First-principles data

At the r2SCAN meta-GGA level, Sr4Ta2O9 [P6_3/m, #176] shows a splitting of the top two valence bands of 0.00 eV.
At the r²SCAN+rVV10 level, Cs4OBr2 [I4/mmm] shows a formation energy per atom of -1.7 eV atom⁻¹.
At the r²SCAN+U level, Mg3Mn2O8 [Cmce, #64] (at 300 K) shows a median heat-carrier MFP of 39 nm, a median velocity of the phonons responsible for heat conduction of 4.0 km s⁻¹ and a κ-weighted median phonon relaxation time of 10 ps.
At the r²SCAN+U level, K2TiW3O12 [Pn-3m, #224] shows a formation energy per atom of -2.4 eV atom⁻¹.
According to r²SCAN+rVV10, Pm-3n V3Ge(100) on Fm-3m TiC(100) has a work of separation of 3.04 J m-2, a minimum distance across the interface d_min of 1.98 Å and a CPD of -0.232 eV.
According to r2SCAN meta-GGA, V2PdPt [Cmmm, #65] (remark: metallic, and in good metals electrons carry most of the heat) has a Pugh's ratio B/G of 1.91, a vl of 5.27 km s⁻¹, a transverse acoustic velocity of 2.93 km s⁻¹, a Debye-averaged speed of sound of 3.26 km s⁻¹, a T_Debye of 401 K and a theoretical minimum κL of 1.1 W/m-K.
According to r2SCAN meta-GGA, BaCu2Se2 [Pnma, #62] has an rms vibrational amplitude of Ba in the a direction at 298 K of 0.111 Å, an rms displacement u_rms of Ba along [010] at T = 298 K of 0.093 Å, a u_rms,∥c(Ba, 298 K) of 0.094 Å, an rms vibrational amplitude of Cu in the a direction at 298 K of 0.135 Å, an rms displacement u_rms of Cu along [010] at T = 298 K of 0.135 Å and a u_rms,∥c(Cu, 298 K) of 0.129 Å.
According to HSE06 + SOC, conduction-band electrons in Na3SnSi3O9F [C2/m, #12] has a maximum PF/τ at 300 K of 3.0 ×10¹⁰ W/(m K² s), a maximum PF/τ at 600 K of 8.2 ×10¹⁰ W/(m K² s) and a maximum PF/τ at 900 K of 15 ×10¹⁰ W/(m K² s).
At the r2SCAN meta-GGA level, Cu2Sc2O5 (110) [Pna2_1, #33] (CuO-terminated, with a half layer of Sc2O2 and ScO3 beneath) shows a surface energy σ of 1.2 J m-2.
At the r²SCAN + SOC level, Li3GaP2 [Ibam] shows a VB spin splitting of 0.00 meV, a valence-band spin-splitting coefficient α of 0.00 eV Å, a magnitude of the conduction-band spin splitting of 0.00 meV and a spin-splitting parameter α of the conduction band of 0.00 eV Å.
According to r2SCAN meta-GGA, Ba6Au2As [Pnnm, #58] has a worst-axis ρ0λ of 70.4 ×10⁻¹⁶ Ω m².
According to r²SCAN+rVV10 shifted to the HSE06 gap, ZnInGaSe4 [I-4, #82] has a refractive index in the long-wavelength limit of 2.62, a high-frequency dielectric constant of 6.85, an index of refraction at 589 nm of 2.90, a Δn(λ → ∞) of 0.039, a birefringence Δn at 589 nm of 0.081 and an optical absorption edge at 1 μm⁻¹ (direct transitions only) of 2.22 eV.
At the r2SCAN meta-GGA level, Tl3Cr2PaS6 [C2/m, #12] shows a Tl 6s partial density of states at the Fermi level per eV per Tl atom of 0.039, a Tl 6p partial density of states at the Fermi level per eV per Tl atom of 0.42, a Cr 3d partial density of states at the Fermi level per eV per Cr atom of 0.49, a Pa 6d partial density of states at the Fermi level per eV per Pa atom of 0.073, a Pa 5f partial density of states at the Fermi level per eV per Pa atom of 1.28 and a S 3p partial density of states at the Fermi level per eV per S atom of 0.065.
According to r²SCAN+U+rVV10, BaCrSn2F8 [P-1] (at 300 K) has a phonon thermal conductivity of 1.4 W/m-K, a κ_lat without phonon-isotope scattering of 1.4 W/m-K, a lattice thermal conductivity of a polycrystal with 100 nm grains of 1.2 W/m-K, a lattice thermal diffusivity of 0.56 mm²/s, a heat capacity at constant volume (Cv) of 2.43 MJ/(m³ K) and a specific-heat-weighted anharmonic phonon linewidth in percent of frequency of 8.0.
According to r2SCAN meta-GGA, 3R-CaSi2 [R-3m] has a ρa(300 K) of 50 uOhm cm and a ρ (I ∥ c) at 300 K of 32 uOhm cm. Experiment gives CaSi2 (R-3m) a resistivity of 33.2 μΩ cm (3-layer polytype, polycrystal, 273 K).
At the r2SCAN meta-GGA level, Lu2NS [P6_3/mmc, #194] shows an atomic volume of 16 A^3/atom.
At the r²SCAN+rVV10 level, CaAgUSe4 [Imma, #74] shows a calculated energy gap of 1.0 eV.
According to r2SCAN meta-GGA, CoNi2 [C2/c, #15] has a plasma frequency of 6.51 eV, an rms band velocity at the Fermi level of 4.42 ×10⁵ m/s, a bulk resistivity × electron mean free path of 7.28 ×10⁻¹⁶ Ω m², a minimum unscreened plasma frequency of 6.41 eV, a maximum plasma energy ħω_p of 6.71 eV and an electrical resistivity times electron mean free path (ρ·λ) for transport along the best axis of 6.33 ×10⁻¹⁶ Ω m².
At the r2SCAN meta-GGA level, Ca3Ag2Ge [P-3m1, #164] shows a worst-axis ρ0λ of 30.1 ×10⁻¹⁶ Ω m².
At the r2SCAN meta-GGA level, Si(SeO3)2 [P2_1/c, #14] shows a shortest Se–O distance of 1.71 Å and a shortest Si–O distance of 1.78 Å.
At the DFT (PBE) level, PbCrO4 [P21/c] shows a formation energy per atom of -1.7 eV atom⁻¹. In experiments on it, the formation enthalpy is -217.7 kcal/mol, or -1.573 eV/atom (298 K).
At the r2SCAN meta-GGA level, Ba3Nb2O7 [I4/mmm, #139] shows an avg. on-site spring constant k of Ba of 99 N/m, an avg. on-site spring constant k of Nb of 385 N/m and an avg. on-site spring constant k of O of 148 N/m.
According to r2SCAN meta-GGA, a neutral vacancy on the F sublattice in Sr2Bi2Ti2OF2 [I4/mmm, #139] (F-rich) has a formation energy without structural relaxation of 6.63 eV and a change in total magnetic moment of 0.3 μB.
At the rVV10 level, C6H6N2O4S [Cc, #9] (+2.25% shear strain between [001] and [010]) (remark: doubtful: the cell isn't fully relaxed) shows a directionally averaged hole effective mass (harmonic mean) of 3.034 m_e, a strain energy of 0.071 meV atom⁻¹ and a shear component of the stress tensor of 0.070 GPa.
According to r²SCAN+rVV10, Pnma MoO3(100) on F-43m GaSb(110) has a work of separation of 0.62 J m-2, a minimum distance across the interface d_min of 1.84 Å and an interface dipole Δ of 2.84 eV.
At the HSE06 hybrid DFT level, the complex formed by a Si atom occupying a Ga lattice site and a Si atom occupying a Ga lattice site in InGaZnO4 [P2/m, #10] (an ordered alloy) shows a pair binding energy for Si_Ga^{•} + Si_Ga^{•} -> (Si_Ga–Si_Ga)^{••} (energy released on pairing) of 0.09 eV.
At the r²SCAN + SOC level, conduction-band electrons in BiInS2 [C2/c, #15] (remark: The undoped crystal's own electrons and holes change the coefficient by 10 μV/K or more up to 10²¹ per cm³ at 300 K, up to 10²¹ at 600 K and up to 10²¹ at 900 K, and the second set's often at heavier doping and lower temperature too. Those values hang on the overlap, and on giving electrons and holes the same relaxation time. r2SCAN can close a real gap. HSE06 gives these bands no gap) shows a maximum PF/τ at 900 K of 0.73 ×10¹⁰ W/(m K² s).
At the r2SCAN meta-GGA level, MnCoGa2 (100) [P4/mmm, #123] (terminated by a half layer of Ga, with MnCo beneath) shows an azimuthally averaged tensile surface stress of 0.9 N/m.
According to r2SCAN meta-GGA, BaMg2Ti2O7 (100) [Imm2, #44] (BaMg2Ti2O7-terminated, with BaMg2Ti2O7 beneath) has a surface energy σ of 0.9 J m-2.
According to r²SCAN with HSE06 band edges, a Ni atom occupying an In lattice site in AgInW2O8 [P2/c, #13] has a number of singly occupied orbitals in the -1 charge state of 2.
According to the RPA on the volume (on r²SCAN's orbitals), ThCN [C2/m, #12] has an equilibrium volume V0 within the random phase approximation (RPA) of 16.88 A^3/atom.
According to HSE06 + SOC, K3As [P6_3/mmc, #194] has an intrinsic thermopower at 600 K of -482 μV/K and an intrinsic thermopower at 900 K of -313 μV/K.